{"formula": "Cs2PtI6 (Fm-3m, Z = 4, powder)", "source": "lab-measured", "volume of the conventional unit cell [Å³]": 1470}
{"formula": "SrCaPb (Pnma, 12 atoms per cell, diffraction)", "source": "lab-measured", "volume of the conventional unit cell [Å³]": 430.1}
{"formula": "RbI (Fm-3m, 8 atoms per cell)", "source": "lab-measured", "volume of the conventional unit cell [Å³]": 395.4}
{"formula": "Cu3P (hP24, P63cm, 24 atoms per cell)", "source": "lab-measured", "volume of the conventional unit cell [Å³]": 299.4}